| Formula | Symmetry | System | Functional | Remark | Result | lab value |
|---|---|---|---|---|---|---|
| Hg5Cl4 | C2/m | - | r²SCAN+rVV10 | - | heat of formation -0.64 eV/atom | - |
| CuGaI2 | P3m1 | - | HSE06+D3 | - | mean atomic volume 30.1 Å³ per atom | - |
| Tc3B4C | P-6m2 | - | r²SCAN | - | heat of formation -0.30 eV/atom | - |
| Ca2AgAl3 | R-3m | - | isotropic Eliashberg theory in r²SCAN | - | r2SCAN-based critical temperature within the isotropic Migdal–Eliashberg formalism 0.3 K | - |
| ThPd2Si2 | I4/mmm | - | r²SCAN, for the best-conducting or the mean polarisation | - | energy of the first plasmon for the polarisation of highest conductivity or averaged over polarisations 15.35 eV | - |
| AlHTe | Pnnm | - | HSE06 | - | net magnetization 0.00 μB per atom | - |
| Fe2IrO6 | P42/mnm | - | r²SCAN+U | - | ρ_calc 7.06 g cm⁻³; density of states at the Fermi energy 0.39 per eV per atom | - |
| Mn6Ru2Cu | I4/mmm | - | r²SCAN | - | mean atomic volume 13.6 Å³ per atom | - |
| W5Nb3 | R32 | - | r²SCAN | without LO-TO splitting | ω_max(Γ) 271 1/cm | - |
| MgZn2O3 | I-4m2 | - | PBEsol | - | elastic stiffness coefficient c13 123.7 GPa; elastic stiffness coefficient c33 155.9 GPa; elastic stiffness coefficient c44 67.26 GPa; polycrystalline Poisson's ratio ν (Hill average) 0.364; polycrystalline longitudinal sound velocity 6.348 km/s; transverse sound velocity vt of the polycrystalline aggregate 2.938 km/s | - |
| CsLiZnF4 | P4/mmm | at 4 GPa | r²SCAN | - | theoretical bandgap energy 4.73 eV | - |
| PtNiSe2 | - | two-dimensional crystal, bilayer, one layer rotated by 180°, Se directly above Ni | LDA | - | density of states N(E) averaged over approximately EF ± 0.2 eV 0.616 states/eV per atom | - |
| Nb2VN3 | P-6m2 | - | AM05+SOC | - | theoretical bandgap energy 0.00 eV | - |
| NH4(Cl2)2Cl | I-42m | - | optB86b-vdW | - | heat of formation -0.43 eV/atom | - |
| beryllium sulfate | I-4 | - | PBEsol | without LO-TO splitting | ω_max(Γ) 1093 1/cm | - |
| Mn4FeCr3F20 | P-1 | - | r²SCAN+U | - | ρ_calc 3.71 g cm⁻³; formation energy ΔEcp relative to the most competing phases 15 meV/atom | - |
| Pd5Bi4 | Pmm2 | - | r²SCAN | - | ρ_calc 11.70 g cm⁻³; formation energy ΔEcp relative to the most competing phases 35 meV/atom; crystal binding energy relative to isolated atoms 3.54 eV/atom; density of states at the Fermi energy 0.45 per eV per atom | - |
| CsNiInF6 | Imma | - | r²SCAN+U | - | heat of formation -2.75 eV/atom | - |
| α-gallium fluoride | - | - | r²SCAN+rVV10 | - | net magnetization 0.00 μB per atom | - |
| vanadyl hydroxide | Pmc21 | - | r²SCAN+rVV10 | - | largest local moment 0.69 μ_B; magnetic polarization J 0.00 T; FM stabilisation energy against the most favourable competing order -10 meV per magnetic atom | - |
| HfMo2SnS8 | C2/m | - | PET-OMAD-S (machine-learned potential) | - | minimum optical phonon frequency ω_min at the Γ point (imaginary modes negative) -164.7 1/cm | - |
| potassium lanthanum fluoride | I41/amd | - | r²SCAN | - | heat of formation -4.00 eV/atom | - |
| vacancy-ordered double perovskite rubidium hexachlorostannate | - | - | WC | - | theoretical Eg (direct) 2.419 eV | optical gap = 4.42 eV (powder, diffuse reflectance) |
| zinc-blende ZnS | - | P = 6 GPa | PBEsol | - | elastic stiffness coefficient c44 48.00 GPa; polycrystalline Poisson's ratio ν (Hill average) 0.358; polycrystalline longitudinal sound velocity 5.768 km/s; transverse sound velocity vt of the polycrystalline aggregate 2.715 km/s; elastic-constant Debye temperature TD 347.4 K | ZnS (F-43m) at ambient pressure: transverse speed of sound = 2.78 km/s (from the shear modulus and density); ZnS (sphalerite, F-43m) at ambient pressure: C44 = 43.6 GPa (single crystal, 298 K), Poisson's ratio = 0.29 (CVD material); ZnS (zincblende, F-43m) at ambient pressure: Debye temperature = 315 K; ZnS (β, F-43m) at ambient pressure: longitudinal speed of sound = 5.51 km/s |